First-principles data

r²SCAN with HSE06 band edges gives Se vacancy in ZnAlPSe in R3m (remark: further charges may be stable) a zero-phonon energy for electron capture at a centre of charge +2 of 1.51 eV, a reorganization energy for electron capture by the q = +2 defect of 0.61 eV, a mean phonon energy ħω for electron capture at q = +2 of 15 meV, a lower limit of the Huang-Rhys parameter for electron capture at q = +2 of 40.7, a classical barrier for nonradiative electron capture in the +2 charge state of 0.33 eV and a vertical emission energy for radiative electron capture by the +2 state of 0.90 eV. r2SCAN predicts that Pr(SO4)(OH) in P21/c (at 300 K) has a lattice thermal conductivity of 2.3 W m⁻¹ K⁻¹, a lattice thermal conductivity κl in the absence of isotopic disorder of 2.3 W m⁻¹ K⁻¹, a lattice contribution to the thermal conductivity with 100 nm grains of 1.9 W m⁻¹ K⁻¹, a lattice thermal diffusivity of 1.0 mm²/s and a heat capacity at constant volume (Cv) of 2.23 MJ/(m³ K). r2SCAN predicts that rhombohedral Mg3Ni2Sn2 in R-3m has a DOS at the Fermi level (SOC included) of 0.34 per eV per atom. r2SCAN gives orthorhombic ZnInAlO4 in Cmcm a high-frequency relative permittivity of 3.68, an ε_ion of 7.95, an index of refraction of 1.92, an optical birefringence of 0.030, an electronic zero-frequency reflectivity R(0) of 0.099 and a high-frequency polarizability α∞ of 9.08 Å³ per formula unit. optPBE-vdW gives Ni2Fe in P2/m (+1.8% shear strain between [010] and [001]) a net magnetic moment μ of 1.27 μB per atom. In the lab, unstrained Ni2Fe (alloy, Fm-3m) shows a saturation moment per atom of 1.444 μB (2 K, SQUID). r2SCAN gives orthorhombic NaInSn2 in P2_12_12_1 a ΔEf of -0.22 eV/atom. r2SCAN predicts that the 119Sn Mössbauer parameters of orthorhombic Gd2CoSn4 in Amm2 has an average isomer shift relative to CaSnO3 or SnO2 of 1.98 mm/s. rVV10 predicts that hexagonal hafnium(IV) selenide in P6_3mc (remark: without LO-TO splitting) has a top zone-centre optical mode of 217 1/cm. r2SCAN predicts that tetragonal LaCuGeN in P4/nmm has an unscreened Drude plasma energy of 4.37 eV, a lowest unscreened intraband plasma energy over electric-field directions of 2.20 eV, a lowest plasmon energy of 13.33 eV, a solar absorptance of an opaque sample of 54 %, a visible light transmission (VLT) through a 10 nm film of 51 % and a hyperbolic bandwidth of 0.43 eV. rev-vdW-DF2 predicts that stage-2 lithiated graphite (LiC12) has a calculated band gap Eg of 0.00 eV. As measured, LiC12 (P6/mmm) has a band gap of 0 eV (a metal, no gap). HSE06 gives Li6TlIrO6 in R-3m a calculated minimum direct band gap of 1.62 eV. r2SCAN gives tetragonal Ni2AuAl3 in P4/mmm a Ni–Al nearest-neighbor distance of 2.48 Å and an Au–Al nearest-neighbor distance of 2.78 Å. r²SCAN+rVV10 gives C58Si32B10 glass (2.629 g/cm3) (remark: a learned potential made the glass; this method failed its lab check; its conductivities tend to be low) a harmonic (Allen-Feldman) thermal conductivity at 100 K of 0.501 W m⁻¹ K⁻¹, a harmonic (Allen-Feldman) thermal conductivity at 150 K of 0.804 W m⁻¹ K⁻¹, a harmonic (Allen-Feldman) thermal conductivity at 200 K of 1.02 W m⁻¹ K⁻¹, a harmonic (Allen-Feldman) thermal conductivity at 250 K of 1.18 W m⁻¹ K⁻¹, a harmonic (Allen-Feldman) thermal conductivity at 400 K of 1.42 W m⁻¹ K⁻¹ and a harmonic (Allen-Feldman) thermal conductivity at 500 K of 1.49 W m⁻¹ K⁻¹. r2SCAN predicts that orthorhombic MgHf5Zn6 in Immm has a volume per atom of 17.5 A^3/atom. r2SCAN gives monoclinic Bi2MgS4 in C2/m a single-crystal elastic constant C46 of 0.9 GPa. r2SCAN gives a monoclinic Cu3Te2(20-1) slab in P2_1/m an E_surf of 0.20 J/m2.